Measurements on unstrained Ir (Fm-3m) find an electron–phonon coupling constant of 0.33 (by McMillan's formula, from Tc and Debye temperature with mu* = 0.13). Measurements on unstrained Ir (cubic, Fm-3m) find a resistivity of 4.7 μΩ cm (273 K). Measurements on unstrained Ir (fcc, Fm-3m) find a resistivity of 5.3 μΩ cm (273 K). r2SCAN predicts that face-centered cubic Ir ((001) biaxial strain, ε = -3%) has a 300 K lattice-scattering resistivity in the basal plane of 4.284 micro-ohm cm, a phonon resistivity ρ_ph parallel to c at T = 300 K of 3.948 micro-ohm cm, a dimensionless electron–phonon coupling λ_el-ph of 0.414 and a mean free path of electrons at 300 K of 9.417 nm. As measured, Lu (P63/mmc) has a resistivity of 76.6 μΩ cm (in the basal plane, 295 K, handbook value), a resistivity of 34.7 μΩ cm (single crystal, along c, 298 K) and an electron–phonon coupling constant of 0.31. r2SCAN predicts that hcp Lu has a 300 K lattice-scattering resistivity in the basal plane of 73.16 micro-ohm cm, a phonon resistivity ρ_ph parallel to c at T = 300 K of 31.54 micro-ohm cm, a dimensionless electron–phonon coupling λ_el-ph of 0.656 and a mean free path of electrons at 300 K of 2.293 nm. Experimentally, TaN (hexagonal) has a resistivity of 128 μΩ cm (298 K). Experimentally, TaN (ε, P-62m) has a resistivity of 128 μΩ cm. PBEsol predicts that TaN (space group #194) has a 300 K lattice-scattering resistivity in the basal plane of 15.63 micro-ohm cm, a phonon resistivity ρ_ph parallel to c at T = 300 K of 18.57 micro-ohm cm, a dimensionless electron–phonon coupling λ_el-ph of 0.368 and a mean free path of electrons at 300 K of 10.74 nm. PBEsol predicts that Na₂Zn (space group #140) (remark: doubtful) has a 300 K lattice-scattering resistivity in the basal plane of 16.40 micro-ohm cm, a phonon resistivity ρ_ph parallel to c at T = 300 K of 4.537 micro-ohm cm, a dimensionless electron–phonon coupling λ_el-ph of 0.310 and a mean free path of electrons at 300 K of 16.85 nm. Experimentally, unstrained TiN (face-centred cubic, Fm-3m) has a resistivity of 25 μΩ cm (298 K). Experimentally, unstrained TiN (rock-salt, Fm-3m) has a resistivity of 25 μΩ cm. PBEsol gives rocksalt TiN (space group #225) (uniaxial [001] strain of +2.4%) a 300 K lattice-scattering resistivity in the basal plane of 14.36 micro-ohm cm, a phonon resistivity ρ_ph parallel to c at T = 300 K of 20.78 micro-ohm cm, a dimensionless electron–phonon coupling λ_el-ph of 0.738 and a mean free path of electrons at 300 K of 3.908 nm. Measurements on Pt2Si (I4/mmm) find a resistivity of 35.2 μΩ cm (film, 295 K, four-point probe). PBEsol gives tetragonal Pt₂Si ((001) biaxial strain, ε = +0.5%) a 300 K lattice-scattering resistivity in the basal plane of 4.870 micro-ohm cm, a phonon resistivity ρ_ph parallel to c at T = 300 K of 3.675 micro-ohm cm, a dimensionless electron–phonon coupling λ_el-ph of 0.276 and a mean free path of electrons at 300 K of 35.35 nm. When unstrained Al (Fm-3m) is measured, the resistivity is 2.7 μΩ cm, the resistivity is 2.655 μΩ cm (293 K, 99.99+% pure) and the electron–phonon coupling constant is 0.38 (by McMillan's formula). r2SCAN predicts that Al (space group Fm-3m) (-0.75% biaxial strain in the (001) plane) (remark: doubtful: the k-mesh, or the interpolation on it, may be too coarse) has a 300 K lattice-scattering resistivity in the basal plane of 2.032 micro-ohm cm, a phonon resistivity ρ_ph parallel to c at T = 300 K of 2.021 micro-ohm cm, a dimensionless electron–phonon coupling λ_el-ph of 0.359 and a mean free path of electrons at 300 K of 28.70 nm. PBEsol gives MoW2 (space group P-3m1) a 300 K lattice-scattering resistivity in the basal plane of 5.372 micro-ohm cm, a phonon resistivity ρ_ph parallel to c at T = 300 K of 5.220 micro-ohm cm, a dimensionless electron–phonon coupling λ_el-ph of 0.324 and a mean free path of electrons at 300 K of 15.39 nm. As measured, unstrained Cu (Fm-3m) has a resistivity of 1.75 μΩ cm (cold-worked), a resistivity of 1.72 μΩ cm (OFHC copper) and an electron–phonon coupling constant of 0.13 (tunnelling). r2SCAN gives Cu (space group Fm-3m) (+0.75% biaxial strain in the (001) plane) a 300 K lattice-scattering resistivity in the basal plane of 1.715 micro-ohm cm, a phonon resistivity ρ_ph parallel to c at T = 300 K of 1.726 micro-ohm cm, a dimensionless electron–phonon coupling λ_el-ph of 0.126 and a mean free path of electrons at 300 K of 39.64 nm. PBEsol predicts that NbMo (space group #129) (2/2 SL) has a 300 K lattice-scattering resistivity in the basal plane of 4.562 micro-ohm cm, a phonon resistivity ρ_ph parallel to c at T = 300 K of 4.913 micro-ohm cm, a dimensionless electron–phonon coupling λ_el-ph of 0.293 and a mean free path of electrons at 300 K of 14.77 nm. r2SCAN gives epsilon-HfH₂ (space group #139) ((001) biaxial strain, ε = +1.6%) a 300 K lattice-scattering resistivity in the basal plane of 11.45 micro-ohm cm, a phonon resistivity ρ_ph parallel to c at T = 300 K of 11.91 micro-ohm cm, a dimensionless electron–phonon coupling λ_el-ph of 0.205 and a mean free path of electrons at 300 K of 18.27 nm. Measurements on unstrained Pd (Fm-3m) find a resistivity of 10.7 μΩ cm (99.9% purity) and a resistivity of 11 μΩ cm (bulk). PBEsol gives face-centered cubic Pd (+2.4% axial strain along [001] at fixed cross-section) a 300 K lattice-scattering resistivity in the basal plane of 9.262 micro-ohm cm, a phonon resistivity ρ_ph parallel to c at T = 300 K of 9.030 micro-ohm cm, a dimensionless electron–phonon coupling λ_el-ph of 0.368 and a mean free path of electrons at 300 K of 6.920 nm. PBEsol gives YOs2Si2 (space group I4/mmm) a 300 K lattice-scattering resistivity in the basal plane of 18.32 micro-ohm cm, a phonon resistivity ρ_ph parallel to c at T = 300 K of 12.54 micro-ohm cm, a dimensionless electron–phonon coupling λ_el-ph of 0.334 and a mean free path of electrons at 300 K of 7.545 nm. PBEsol gives ZrTaB2 (space group P4/mmm) (on the lattice of ZrTaC2) a 300 K lattice-scattering resistivity in the basal plane of 4.539 micro-ohm cm, a phonon resistivity ρ_ph parallel to c at T = 300 K of 4.447 micro-ohm cm, a dimensionless electron–phonon coupling λ_el-ph of 0.238 and a mean free path of electrons at 300 K of 21.82 nm.